Calculated properties

According to DFT (PBEsol), TlBiTeSe in C2/m has an orientation-averaged linear thermal expansion coefficient α_L(300 K) of 20.00 ppm/°C, a Gruneisen gamma at 300 K of 1.734, a molar heat capacity at constant pressure and 300 K of 101.52 J/(mol K) and a S at 298.15 K of 211.88 J/(mol K).

According to DFT-LDA, antifluorite lithium sulfide (Li2S) has an orientation-averaged linear thermal expansion coefficient α_L(300 K) of 20.32 ppm/°C, a Gruneisen gamma at 300 K of 1.191, a molar heat capacity at constant pressure and 300 K of 62.82 J/(mol K) and a S at 298.15 K of 56.67 J/(mol K). Experimentally, Li2S (Fm-3m) has a standard entropy of 61 J/(mol K) (298 K).

According to PET-OMAD-S (machine-learned potential), ordered Co2Hf0.5Zr0.5Si2 in Cmmm, No. 65 has an orientation-averaged linear thermal expansion coefficient α_L(300 K) of 8.135 ppm/°C, a Gruneisen gamma at 300 K of 1.675, a molar heat capacity at constant pressure and 300 K of 107.40 J/(mol K) and a S at 298.15 K of 116.40 J/(mol K).

At the PET-OMAD-S (machine-learned potential) level, NaCl-type rubidium hydride (RbH) (remark: doubtful) shows an orientation-averaged linear thermal expansion coefficient α_L(300 K) of 32.02 ppm/°C, a Gruneisen gamma at 300 K of 1.076, a molar heat capacity at constant pressure and 300 K of 39.96 J/(mol K) and a S at 298.15 K of 65.00 J/(mol K).

According to DFT (PBEsol), Ta3V in Fm-3m, No. 225 has an orientation-averaged linear thermal expansion coefficient α_L(300 K) of 7.253 ppm/°C, a Gruneisen gamma at 300 K of 1.757, a molar heat capacity at constant pressure and 300 K of 101.24 J/(mol K) and a S at 298.15 K of 154.60 J/(mol K).

According to DFT (PBE), B1 hafnium carbide (HfC) has an orientation-averaged linear thermal expansion coefficient α_L(300 K) of 5.699 ppm/°C, a Gruneisen gamma at 300 K of 1.624, a molar heat capacity at constant pressure and 300 K of 38.52 J/(mol K) and a S at 298.15 K of 40.52 J/(mol K). In experiments on it, the linear thermal expansion coefficient is 6.59 10⁻⁶/K (fcc), the heat capacity is 34.4 J/(mol K) (298.15 K) and the standard entropy is 40.1 J/(mol K) (298 K).

At the DFT (PBE) level, Rh in Fm-3m shows an orientation-averaged linear thermal expansion coefficient α_L(300 K) of 8.833 ppm/°C, a Gruneisen gamma at 300 K of 2.343, a molar heat capacity at constant pressure and 300 K of 25.05 J/(mol K) and a S at 298.15 K of 32.67 J/(mol K). As measured, it has a linear thermal expansion coefficient of 8.2 10⁻⁶/K (298 K, CRC Handbook value), a Grüneisen parameter of 2.2 (from cV/beta extrapolated to 0 K), a heat capacity of 25 J/(mol K) (at STP) and a standard entropy of 31.5 J/(mol K) (298 K).

At the PET-OMAD-S (machine-learned potential) level, RhPt3 in Pm-3m, No. 221 shows an orientation-averaged linear thermal expansion coefficient α_L(300 K) of 8.202 ppm/°C, a Gruneisen gamma at 300 K of 2.453, a molar heat capacity at constant pressure and 300 K of 97.64 J/(mol K) and a S at 298.15 K of 148.24 J/(mol K).

According to DFT (PBEsol), rock-salt calcium oxide (CaO) (at 8 GPa) has an orientation-averaged linear thermal expansion coefficient α_L(300 K) of 8.382 ppm/°C, a Gruneisen gamma at 300 K of 1.417, a molar heat capacity at constant pressure and 300 K of 41.32 J/(mol K) and a S at 298.15 K of 36.50 J/(mol K). Measurements on CaO (Fm-3m) at ambient pressure find a Grüneisen parameter of 1.27 and a standard entropy of 9.5 cal/(mol K) (298 K, heat capacity measurements). Measurements on CaO (NaCl type, Fm-3m) at ambient pressure find a linear thermal expansion coefficient of 12.9 10⁻⁶/K. Measurements on CaO (lime, Fm-3m) at ambient pressure find a heat capacity of 42.8 J/(mol K) (298 K).

According to DFT (PBEsol), rock-salt sodium bromide (NaBr) has an orientation-averaged linear thermal expansion coefficient α_L(300 K) of 38.38 ppm/°C, a Gruneisen gamma at 300 K of 1.628, a molar heat capacity at constant pressure and 300 K of 51.28 J/(mol K) and a S at 298.15 K of 85.90 J/(mol K). In experiments on it, the linear thermal expansion coefficient is 42 10⁻⁶/K (rocksalt, 293 K), the Grüneisen parameter is 1.72 (NaCl structure, 298 K, thermal expansion data), the heat capacity is 51.4 J/(mol K) (298 K) and the standard entropy is 86.82 J/(mol K) (B1, 298 K).

At the DFT (PBEsol) level, Co2HfSi2 in I4/mmm, No. 139 shows an orientation-averaged linear thermal expansion coefficient α_L(300 K) of 7.556 ppm/°C, a Gruneisen gamma at 300 K of 1.699, a molar heat capacity at constant pressure and 300 K of 108.80 J/(mol K) and a S at 298.15 K of 120.15 J/(mol K).

According to DFT (PBEsol), zinc-blende indium arsenide (InAs) has an orientation-averaged linear thermal expansion coefficient α_L(300 K) of 4.826 ppm/°C, a Gruneisen gamma at 300 K of 0.581, a molar heat capacity at constant pressure and 300 K of 47.68 J/(mol K) and a S at 298.15 K of 78.42 J/(mol K). Measurements on InAs (F-43m) find a linear thermal expansion coefficient of 4.5 10⁻⁶/K (zincblende, 300 K), a Grüneisen parameter of 0.54 (298 K), a heat capacity of 47.8 J/(mol K) (sphalerite, 298.2 K) and a standard entropy of 75.7 J/(mol K) (single crystal, 298 K).

According to PET-OMAD-S (machine-learned potential), Na3Y2LuS6 in C2/m has an orientation-averaged linear thermal expansion coefficient α_L(300 K) of 17.21 ppm/°C, a Gruneisen gamma at 300 K of 1.301, a molar heat capacity at constant pressure and 300 K of 286.1 J/(mol K) and a S at 298.15 K of 387.2 J/(mol K).

At the PET-OMAD-S (machine-learned potential) level, marcasite-type iron diselenide (FeSe2) in Pnnm, No. 58 shows an orientation-averaged linear thermal expansion coefficient α_L(300 K) of 9.075 ppm/°C, a Gruneisen gamma at 300 K of 1.447, a molar heat capacity at constant pressure and 300 K of 69.03 J/(mol K) and a S at 298.15 K of 79.83 J/(mol K). In experiments on it, the heat capacity is 72.96 J/(mol K) (marcasite, 298.68 K) and the standard entropy is 20.76 cal/(mol K) (ferroselite, 298 K).

At the PET-OMAD-S (machine-learned potential) level, rock-salt NbC in Fm-3m (at 2.5 GPa) shows an orientation-averaged linear thermal expansion coefficient α_L(300 K) of 9.328 ppm/°C, a Gruneisen gamma at 300 K of 2.704, a molar heat capacity at constant pressure and 300 K of 38.44 J/(mol K) and a S at 298.15 K of 40.42 J/(mol K). Experiment gives NbC (Fm-3m) at ambient pressure a linear thermal expansion coefficient of 7.205 10⁻⁶/K (polycrystal, 100% dense, 296 to 1273 K, optical telescope dilatometry), a heat capacity of 36.8 J/(mol K) (298 K) and a standard entropy of 34.98 J/(mol K) (single crystal, 298 K).

At the DFT (PBEsol) level, HfSiO4 in I41/amd shows an orientation-averaged linear thermal expansion coefficient α_L(300 K) of 2.757 ppm/°C, a Gruneisen gamma at 300 K of 0.739, a molar heat capacity at constant pressure and 300 K of 101.04 J/(mol K) and a S at 298.15 K of 91.20 J/(mol K). In experiments on it, the linear thermal expansion coefficient is 3.6 10⁻⁶/K (298 to 1573 K, XRD).